r2SCAN + spin-orbit coupling predicts that strontium arsenide (space group Pnma, no. 62) (remark: The undoped crystal's own electrons and holes change the coefficient by 10 μV/K or more up to 10¹⁸ per cm³ at 900 K, and the second set's often at heavier doping and lower temperature too. Those values hang on the gap, and on giving electrons and holes the same relaxation time. r2SCAN usually makes a gap too narrow) has a S (undoped, τ ∝ 1/DOS, 600 K) of -896 uV/K and a S (undoped, τ ∝ 1/DOS, 900 K) of -550 uV/K. r2SCAN+rVV10 predicts that UKRb2Se4 (space group P2/m, no. 10) has a volume of 33.2 Å³/atom. r2SCAN+rVV10 gives the (001) surface of Ag2SiTe3 (space group P21/c) (ending in Ag over Te, from the bulk band edges) a surface ionization potential (IP) of 4.89 eV. DFT-r2SCAN predicts that Ti3MgLa2Ba2O12 (space group R-3m, no. 166) has a calculated energy gap of 2.85 eV. PBEsol+DMFT predicts that Al5NiCo2Ir2 (space group C2/m, no. 12) has a long-time d-shell moment in the paramagnet (maximum over sites) of 0.321 μ_B, a largest unscreened (instantaneous) d-shell local moment of 1.357 μ_B and a quasiparticle mass enhancement of 1.432. DFT-r2SCAN gives an Ag–Na defect pair (Ag_Cd–Na_Cd) in zinc-blende cadmium telluride (space group F-43m, no. 216) a pairing energy for Ag_Cd (q = -1) + Na_Cd (q = -1) -> (Ag_Cd–Na_Cd) (q = -2) (positive means attraction) of -0.32 eV. DFT-r2SCAN gives Pt2PdB (space group Cmcm, no. 63) an Im ε_inter at ħω = 0.5 eV of 85, an Im ε_inter at ħω = 0.75 eV of 51, an Im ε_inter at ħω = 1 eV of 39, an Im ε_inter at ħω = 1.25 eV of 33, an Im ε_inter at ħω = 1.5 eV of 27 and an Im ε_inter at ħω = 2 eV of 20. r2SCAN+rVV10 predicts that B2 HoHg(110) on α-GaGeTe(0001) (remark: this method failed a lab check: work of separation) has a work of separation (WoS) of 0.77 J m-2. HSE06 + spin-orbit coupling gives hole-type charge carriers in CoSbP (space group P2_1/c, no. 14) a Seebeck coefficient at 900 K and a carrier concentration of 1e+18 cm⁻³ of 102 uV/K, a Seebeck coefficient at 900 K and a carrier concentration of 1e+19 cm⁻³ of 152 uV/K, a Seebeck coefficient at 900 K and a carrier concentration of 1e+20 cm⁻³ of 209 uV/K and a Seebeck coefficient at 900 K and a carrier concentration of 1e+21 cm⁻³ of 101 uV/K. r2SCAN+rVV10 with HSE06 band edges predicts that hexagonal Nb4AlC3(0001) deposited on cubic RbF(100) (remark: this method failed a lab check: a barrier's change between two metals on one substrate) has an Ec − EF at the interface of 1.09 eV and an EF − Ev at the interface of 6.65 eV. r2SCAN + spin-orbit coupling gives CeRb2Cl6 (space group P-3m1, no. 164) a r2SCAN+SOC band gap of 1.71 eV. MS1 gives TiCrNb2C4 (space group C2/m) a net magnetization of 0.26 μ_B/atom. vdW-DF3-opt1 gives Al2AgRu3Ti2 (space group I-4m2, no. 119) a volume of 14.2 Å³/atom. DFT (LDA) predicts that Si2Cl (space group R-3m, no. 166) has a calculated direct band gap of 1.523 eV. G₀W₀@r2SCAN gives NaBC (space group P6_3/mmc, no. 194) a calculated min. direct gap (G0W0, incl. SOC) of 2.10 eV and a calculated G0W0+SOC direct–fundamental gap difference of 0.13 eV. DFT-r2SCAN predicts that CaEu(OH)2Cl2 (space group P3m1) has an effective valence band density of states (300 K) of 1.4e+21 per cm³ and a splitting between the top valence band and the next same-spin band of 0.01 eV. DFT-PBEsol gives AuTiZr2 (space group P4/mmm, no. 123) ((100) plane strained biaxially by -0.8%) a lowest zone-center optical phonon frequency (negative if imaginary) of 92.03 cm⁻¹. r2SCAN + spin-orbit coupling gives electrons in PdSeO3 (space group P21/m) (remark: The undoped crystal's own electrons and holes change the coefficient by 10 μV/K or more up to 10¹⁸ per cm³ at 900 K, and the second set's often at heavier doping and lower temperature too. Those values hang on the gap, and on giving electrons and holes the same relaxation time. r2SCAN usually makes a gap too narrow. HSE06 gives these bands a gap of 2.80 eV) a Seebeck coefficient at 300 K and a carrier concentration of 1e+18 cm⁻³ of -650 uV/K, a Seebeck coefficient at 300 K and a carrier concentration of 1e+19 cm⁻³ of -453 uV/K, a Seebeck coefficient at 300 K and a carrier concentration of 1e+20 cm⁻³ of -263 uV/K and a Seebeck coefficient at 300 K and a carrier concentration of 1e+21 cm⁻³ of -116 uV/K. DFT-r2SCAN gives ZnCuF4 (space group C2/c, no. 15) (at T = 300 K) a κL of 2.7 W m⁻¹ K⁻¹, a monoisotopic lattice thermal conductivity of 2.7 W m⁻¹ K⁻¹, a lattice thermal conductivity at a grain size of 100 nm of 2.3 W m⁻¹ K⁻¹, a lattice thermal diffusivity of 0.88 mm²/s, a CV of 3.11 MJ/(m³ K) and an anharmonic phonon line width in % of frequency (heat-capacity-weighted average) of 4.3. PET-OMat-S (machine-learned potential) gives SrLa2 (space group I4/mmm) a polycrystalline shear modulus in the Voigt-Reuss-Hill approximation of 9.99 GPa, a Young's modulus (Voigt–Reuss–Hill average) of 25.53 GPa, an elastic stiffness c11 of 38.04 GPa, an elastic stiffness c12 of 5.35 GPa, an elastic stiffness c13 of 14.42 GPa and an elastic stiffness c33 of 27.57 GPa. DFT-r2SCAN predicts that yttrium orthovanadate (space group P4/nbm, no. 125) has a lowest zone-center optical phonon frequency (negative if imaginary) of 142.4 cm⁻¹, an average lattice thermal conductivity at 300 K of 6.531 W m⁻¹ K⁻¹, a phonon thermal conductivity perpendicular to the c-axis at 300 K of 6.186 W m⁻¹ K⁻¹, a lattice contribution to the c-axis thermal conductivity at 300 K of 7.221 W m⁻¹ K⁻¹ and an average κL at 300 K (isotopically pure) of 6.535 W m⁻¹ K⁻¹. Experimentally, YVO4 (I41/amd) has a thermal conductivity of 9.5 W/(m K) (single crystal, along c, undoped, approximate literature average) and a thermal conductivity of 8.9 W/(m K) (in the basal plane, 295 K, quasi-one-dimensional flash method). DFT-r2SCAN gives the (001) face of GaGd (space group Cmcm, no. 63) (GaGd-terminated, with GaGd beneath) an E_vac − EF of 3.36 eV. DFT-r2SCAN predicts that CaCoP (space group P213) has a volume of 17.4 Å³/atom. r2SCAN+rVV10 predicts that the (100) surface of Ba2Au (space group I4/mcm) (7.8 Å film) has a D(E) averaged from about 0.2 eV below to about 0.2 eV above EF of 0.799 states/eV per atom.